We ran DFT-PBEsol on ZrHf3N (Pm-3m, no. 221) and found that its volume is 17.8 Å³/atom.
We ran r2SCAN+rVV10 on a random solid solution of Sn0.25Cd0.75S (P63mc, no. 186) (remark: The cell didn't keep the structure that is given, since its atoms moved up to 2.0 Å from their sites and it was strained by 5%, so its values are those of a distorted form) and found that its volume is 25.6 Å³/atom.
We ran r2SCAN+U on Ti2CaO4 (Cmcm, no. 63) and found that its volume is 11.1 Å³/atom. Experimentally, it has a volume of 10.87 Å³/atom (diffraction).
We ran DFT-PBEsol on Mn4V5C2 (I4/mmm, no. 139) and found that its volume is 10.5 Å³/atom.
When rock-salt zirconium carbide (Fm-3m, no. 225) is calculated with MS2, the volume is 12.9 Å³/atom. In experiments on it, the volume is 12.98 Å³/atom (298 K, diffraction).
We ran DFT-PBEsol on RhLuH6 (R-3m, no. 166) and found that its volume is 7.6 Å³/atom.
When Ga2Pt2Ca3 (Pbcm, no. 57) is calculated with DFT (r2SCAN), the volume is 22.3 Å³/atom.
When Ba6Sb2AsN (P21/c) is calculated with r2SCAN+rVV10, the volume is 38.2 Å³/atom.
We ran PET-OMAD-S (machine-learned potential) on Pb3SiGe4 (R3m, no. 160) and found that its volume is 27.4 Å³/atom.
We ran r2SCAN+U on Ti2MnO6 (C2/m, no. 12) and found that its volume is 11.1 Å³/atom.
When Ga6Fe6Zr (Immm, no. 71) is calculated with DFT (r2SCAN), the volume is 13.9 Å³/atom.
When CoAc4Cl5 (Immm, no. 71) is calculated with r2SCAN+rVV10, the volume is 31.3 Å³/atom.
We ran r2SCAN+rVV10 on SrTlRbCl6 (P-31c, no. 163) and found that its volume is 33.3 Å³/atom.
When LiYMo2O8 (I-4) is calculated with DFT (r2SCAN), the volume is 12.2 Å³/atom. Measurements on LiYMo2O8 (P-1) find a volume of 13.00 Å³/atom (diffraction).
We ran HISS on AlPO4 (P21) (+2.4% biaxial strain in the (001) plane) and found that its volume is 16.8 Å³/atom. When unstrained AlPO4 (P3121) is measured, the volume is 12.86 Å³/atom (diffraction).
When CuPS3 (P42/mnm, no. 136) is calculated with PET-MAD-S 1.6 (machine-learned potential), the volume is 21.1 Å³/atom.